Simulation summary

1. C₁₄H₁₄Mn₂N₂O₁₆P₂ (#2): r²SCAN+rVV10 formation energy -0.94 eV/atom
2. PdPtGe (#186): r²SCAN formation energy -0.47 eV/atom
3. VNi₅ (#65): PET-OMat-S (machine-learned potential) formation energy -0.17 eV/atom
4. FeIn₂SiSe₆ (#81): r²SCAN+rVV10 formation energy -0.54 eV/atom
5. Sc₃Ir₄Al (#47): r²SCAN formation energy -1.08 eV/atom
6. CuMn₂(AsO₄)₂ (#2): r²SCAN+U formation energy -1.62 eV/atom
7. SrCeTi₂O₆ (#121): r²SCAN+U formation energy -3.50 eV/atom
8. Pd₂TlTe (#51): r²SCAN+rVV10 formation energy -0.32 eV/atom
9. sulvanite copper niobium sulfide: PET-OMat-S+D3(BJ) (machine-learned potential) formation energy -0.59 eV/atom
10. BeI2 (I41/acd): rVV10 formation energy -0.52 eV/atom; vs experiment: BeI2 (phase not stated): formation enthalpy -192.5 kJ/mol (298.15 K)
11. HfPtPdZn (#119): HSE formation energy -0.95 eV/atom
12. SnSe₂ (stannic selenide) (#122): PET-OMat-S+D3(BJ) (machine-learned potential) (remark: doubtful: it relaxed to a cell whose proportions differ from the given one's by over 8%) formation energy -0.30 eV/atom; vs experiment: SnSe2 (P-3m1): formation enthalpy -124.7 kJ/mol (298 K)
13. Ba₂LaNpS₆ (#14): r²SCAN+rVV10 formation energy -2.15 eV/atom
14. Sc5Si3 (P63/mcm): optB88-vdW formation energy -0.78 eV/atom; vs experiment: formation enthalpy -719.1 kJ/mol (solute-solvent drop calorimetry at 1473 K)
15. Ca₂AuGa₁₂ (#123): r²SCAN formation energy -0.32 eV/atom
16. AuScS₂ (#166): r²SCAN formation energy -1.40 eV/atom
17. Nb₂O₃ (diniobium trioxide) (#15): r²SCAN formation energy -2.55 eV/atom
18. SrCaPtAg (#38): r²SCAN formation energy -0.61 eV/atom
19. TlAlTe₂ (#122): HSE06+D3 formation energy -0.43 eV/atom
20. CrPaGe₂O₈ (#119): r²SCAN+U formation energy -2.39 eV/atom
21. Pb3S2I2 (C2/m): GGA-PBEsol formation energy -0.66 eV/atom
22. BaCd2O3 (Pmmn): r²SCAN formation energy -1.77 eV/atom
23. Ag₃AsSe₄ (#31): r²SCAN formation energy -0.11 eV/atom
24. Cu₄Si₃ (#166): r²SCAN formation energy 0.11 eV/atom